WC run on zinc-blende AlP (space group F-43m), at 2 GPa finished: computed VBM–CBM gap = 1.41 eV [experiment: AlP (F-43m) at ambient pressure: band gap = 2.45 eV (300 K, indirect)]
PET-MAD-S 1.6+D3(BJ) (machine-learned potential) run on alpha-magnesium antimonide, -0.5% uniaxial strain along [11-20] finished: mean atomic volume = 25.5 A^3/atom [experiment: unstrained Mg3Sb2 (P-3m1): volume = 26.18 Å³/atom (diffraction)]
MACE-MPA-0 (machine-learned potential) run on MgScAu6 (space group P-6m2, #187), 1 + 1 superlattice finished: Hill shear modulus = 30.06 GPa, aggregate Young's modulus Y (VRH) = 82.70 GPa, highest Γ-point phonon frequency of the simulation cell = 195.4 cm-1, Poisson's ratio (Voigt–Reuss–Hill average) = 0.375, longitudinal sound velocity vl (polycrystalline) = 3.249 km/s, polycrystalline shear wave velocity = 1.451 km/s
a constant relaxation time in r²SCAN with spin-orbit coupling run on TbZnSbTe (space group P3m1), temperature: 300, doping: 20 finished: thermopower at 300 K for electron doping of 10²⁰ cm⁻³ within the constant scattering time approximation = -153 uV/K, p-type Seebeck coefficient S (CRTA, p = 10²⁰ cm⁻³, T = 300 K) = 62 uV/K
hybrid DFT (HSE06) run on CaF2 (space group Fm-3m), -3% biaxial strain in the (001) plane finished: computed VBM–CBM gap = 9.60 eV [experiment: unstrained CaF2 (Fm-3m): band gap = 12.0 eV (approximate value)]
r²SCAN+rVV10 run on Cs2Ag2TiS4 (space group P42/mcm) finished: worst-direction phonon thermal conductivity kph at 300 K (Boltzmann transport, r2SCAN) = 0.72 W/m-K, proportion of κ_lat due to interband phonon tunnelling at 300 K (r2SCAN with vdW interactions) = 10 %, r2SCAN+vdW average phonon linewidth-to-frequency ratio at 300 K = 3.9 %, r2SCAN Boltzmann-transport lattice thermal conductivity anisotropy (highest/lowest direction) at 300 K = 1.52, Λ50 at 300 K (phonon BTE, r2SCAN) = 20.2 nm, Tr(κL)/3 of the isotopically pure material at 300 K (BTE, r2SCAN functional) = 0.97 W/m-K
AM05 run on Ba2BiNbO6 (space group Pmm2, #25) finished: computed Eg (direct) = 2.267 eV [experiment: Ba2BiNbO6 (double perovskite, R-3): smallest direct gap = 3.24 eV (film, UV-vis transmission and reflection)]
DFT (r2SCAN) run on RbZr2F9 (space group Pnma, #62) finished: mean atomic volume = 12.4 A^3/atom
DFT (r2SCAN) run on Rh3SnB (space group P4/mbm, #127) finished: formation enthalpy = -0.45 eV per atom
PET-OMat, quasi-harmonic to first order (on a structure that the potential relaxed and DFT didn't) run on FeVMoO7 (space group R3) finished: average linear thermal expansion coefficient at 300 K (machine-learning potential) = 7.3 10⁻⁶/K, mean αL (ML potential, 300–1000 K) = 8.7 10⁻⁶/K, Grüneisen parameter γ at 300 K (MLIP) = 0.25, αa(300 K) from a machine-learned interatomic potential = 13.9 10⁻⁶/K, αb (300 K, MLIP) = 13.9 10⁻⁶/K, MLIP-predicted c-axis CTE at 300 K = -5.9 10⁻⁶/K
optB86b-vdW run on In2TeSeCl2 (space group Cm, #8) finished: magnetic moment = 0.00 μ_B/atom
PET-OMAD-S (machine-learned potential) run on zinc-blende GaSb (space group F-43m), -2.4% biaxial strain in the (001) plane finished: mean atomic volume = 27.8 A^3/atom